formula; space group; system; functional; result; measured
Mg4Cu4Sn3Sb; P-43m; -; PBEsol; "mean coefficient of linear thermal expansion at T = 300 K 15.60 10⁻⁶/K; Grüneisen coefficient at a temperature of 300 K 1.684; molar heat capacity at constant pressure and 300 K 292.4 J/(mol K); entropy (298.15 K) 410.4 J/(mol K)"; -
CsCl-type caesium iodide (CsI); -; at p = 2 GPa; PBEsol; "mean coefficient of linear thermal expansion at T = 300 K 26.94 10⁻⁶/K; Grüneisen coefficient at a temperature of 300 K 1.812; molar heat capacity at constant pressure and 300 K 51.66 J/(mol K); entropy (298.15 K) 111.74 J/(mol K)"; CsI (Pm-3m) at ambient pressure: linear thermal expansion coefficient = 48.6 10⁻⁶/K (300 K), Grüneisen parameter = 1.94, heat capacity = 53 J/(mol K) (298 K), standard entropy = 123.1 J/(mol K) (298.15 K, evaluated compilation)
Ni₄Pt₃Zn intermetallic; Pmma; -; r²SCAN; "E_hull 54 meV per atom; atomization energy per atom 4.82 eV/atom; N(EF) 0.75 per eV per atom; γ_bare 14.08 mJ/(mol K²); crystal density 14.33 g cm⁻³; formation energy per atom including spin-orbit coupling -0.175 eV/atom"; -
Pt₃CuZn₆ intermetallic; P2₁/m; -; r²SCAN; "E_hull 52 meV per atom; atomization energy per atom 3.39 eV/atom; N(EF) 0.27 per eV per atom; γ_bare 6.5 mJ/(mol K²); crystal density 12.49 g cm⁻³; formation energy per atom including spin-orbit coupling -0.395 eV/atom"; -